[HSE06] AuBSe2 (space group Pna21): electronic dielectric constant = 8.50, min ω_opt(Γ) = 33 cm⁻¹, wavenumber of the highest vibrational mode at the Brillouin zone center with TO–LO splitting = 641 cm⁻¹
[r2SCAN + spin-orbit coupling] Ag1 Cu1 Ge1 Se3 (space group Cc) (remark: The undoped crystal's own electrons and holes change the coefficient by 10 μV/K or more up to 10¹⁹ per cm³ at 300 K, up to 10²⁰ at 600 K and up to 10²⁰ at 900 K, and the second set's often at heavier doping and lower temperature too. Those values, of which some even have their sign reversed, hang on the gap, and on giving electrons and holes the same relaxation time. r2SCAN usually makes a gap too narrow. HSE06 gives these bands a gap of 0.41 eV): undoped thermopower S at 300 K with relaxation time inversely proportional to the DOS = -132 uV/K, undoped thermopower S at 600 K with relaxation time inversely proportional to the DOS = -73 uV/K, undoped thermopower S at 900 K with relaxation time inversely proportional to the DOS = -49 uV/K
[r2SCAN + spin-orbit coupling] Ba1 O13 S4 (space group C2/c), free carriers (electrons): Seebeck coefficient at 900 K and a carrier concentration of 1e+18 cm⁻³ = -617 uV/K, Seebeck coefficient at 900 K and a carrier concentration of 1e+19 cm⁻³ = -419 uV/K, Seebeck coefficient at 900 K and a carrier concentration of 1e+20 cm⁻³ = -227 uV/K, Seebeck coefficient at 900 K and a carrier concentration of 1e+21 cm⁻³ = -66 uV/K
[r2SCAN] Ag2InSbSe4 (space group I-4m2), +1% biaxial strain in the (001) plane: theoretical band gap Eg = 0.00 eV
[r2SCAN+U] Cr1 O4 W1 (space group Cmmm): Cr atomic magnetic moment μ(Cr) = 2.47 μ_B, W atomic magnetic moment μ(W) = 0.49 μ_B
[r2SCAN] Ca3RuO6 (space group R-3), at 300 K: cutoff frequency for 50% of the phonon heat transport = 66 cm⁻¹, cutoff frequency for 90% of the phonon heat transport = 151 cm⁻¹
[r2SCAN+U] Lu2CrSbO7 (space group C2/c) (remark: the magnetic order is undecided): net magnetization = 0.27 μB/atom
[HSE06] amorphous Al0.4O0.6, holes trapped by the film itself (remark: this method failed its lab check; a learned potential made the glass): standard deviation of the (+2/+1) charge transition level above the VBM across sites = 0.48 eV, standard deviation of the (+1/0) charge transition level above the VBM across sites = 0.25 eV, standard deviation of the (+2/0) charge transition level above the VBM across sites = 0.27 eV
[HSE06] Ag2 Cr2 Pd1 S6 (space group C2/m): electronic dielectric constant = 8.20, index of refraction (n) = 2.86, birefringence δ = 0.511, sub-gap reflectivity R = 0.233, clamped-ion polarisability = 37.9 Å³ per formula unit
[r2SCAN+U] BaYCuFeO5 (space group P4mm), at 600 K: a-axis lattice thermal conductivity of a single 100 nm grain = 2.8 W/m-K, b-axis κph within one 100 nm crystallite = 2.8 W/m-K, grain-interior phonon thermal conductivity parallel to c at 100 nm grain size = 1.1 W/m-K
[the study of doping limits (r2SCAN+rVV10, against HSE06's band edges)] CsRbIn2Te4 (space group P4/nbm): p-type Fermi-level pinning energy above the valence-band maximum = -0.42 eV, n-type doping limit below the CBM = -0.29 eV
[r2SCAN] Cu3 Ga4 Pd1 Sr2 (space group P-4m2): DOS at EF = 0.49 per eV per atom
[PBE0] In1 S3 Sb1 (space group Cmc21), +2.4% [010] uniaxial strain, lateral dimensions fixed: theoretical minimum vertical band gap = 2.344 eV
[r2SCAN+D4] iseite (Mn2Mo3O8): spin magnetic moment of Mn = 4.05 μ_B, spin magnetic moment of Mo = 0.01 μ_B [experiment: ordered moment = 4.2 μB (for Mn, 2 K, neutron powder diffraction)]
[r2SCAN] Bi3 Ga5 O12 (space group Ia-3d): rigidity modulus = 72 GPa, Young's modulus (Y) = 188 GPa
[r2SCAN] Br1 Cs4 O12 (space group Im-3): electron effective mass mn* (density of states) = 2.8 m_0, effective density of states in the conduction band at 300 K = 1.2e+20 cm⁻³, CB1–CB2 separation within the CBM spin channel = 0.01 eV, energy offset to the CBM of the other spin channel = 0.62 eV, hole effective mass = 2.7 m_0, density of states effective mass of holes = 2.9 m_0
[r2SCAN] Sr2ScIrO6 (space group C2/m), (11-1) surface, ending in O over ScIrO2: work function = 4.42 eV
[r2SCAN] Ga3 Hf3 V2 (space group P63/mcm): net magnetization = 0.00 μB/atom
[SevenNet-0+D3(BJ) (machine-learned potential)] ordered MgMnS1.5Se0.5 (space group Cm), +3% [001] uniaxial strain, lateral dimensions fixed: strain energy per atom = 5.492 meV atom⁻¹, σ (uniaxial, tension positive) = 2.609 GPa
[r2SCAN+rVV10] AmIF (space group P4/nmm): electric field gradient (EFG) Vzz at iodine nuclei = -4.57 ×10²¹ V/m², I quadrupolar asymmetry parameter ηQ = 0.01, I quadrupolar coupling magnitude = 76.1 MHz, position of the highest-frequency peak in the iodine NQR spectrum = 22.8 MHz, electric field gradient (EFG) Vzz at fluorine nuclei = -0.23 ×10²¹ V/m², F quadrupolar asymmetry parameter ηQ = 0.14
[r2SCAN] η-Nb3Fe3N: electric field gradient (EFG) Vzz at niobium nuclei = 3.14 ×10²¹ V/m², Nb quadrupolar asymmetry parameter ηQ = 0.46, Nb quadrupolar coupling magnitude = 24.3 MHz, position of the highest-frequency peak in the niobium NQR spectrum = 3.98 MHz, electric field gradient (EFG) Vzz at nitrogen nuclei = -0.34 ×10²¹ V/m², N quadrupolar asymmetry parameter ηQ = 0.00
[r2SCAN] TiNbGaC (space group P63/mmc), random-alloy phase: ⟨dNN(Ti–C)⟩ = 2.13 Å, ⟨dNN(Nb–C)⟩ = 2.17 Å
[HSE06] amorphous Si80La8Mg6Ti6 oxide (remark: a learned potential made the glass): theoretical band gap including tail states = 4.710 eV
[r2SCAN+U] Co1 F6 Pu1 (space group R-3): electron effective mass mn* (density of states) = 24 m_0, effective density of states in the conduction band at 300 K = 2.9e+21 cm⁻³, CB1–CB2 separation within the CBM spin channel = 0.54 eV, energy offset to the CBM of the other spin channel = 0.94 eV, hole effective mass = 14 m_0, density of states effective mass of holes = 15 m_0